DFT results

crystal & symmetry & method & volume [A^3/atom] & experiment \\
\hline
KZn(BH4)3 & R3 & DFT-r2SCAN & 11.4 & volume 10.85 Å³/atom (100 K, diffraction) \\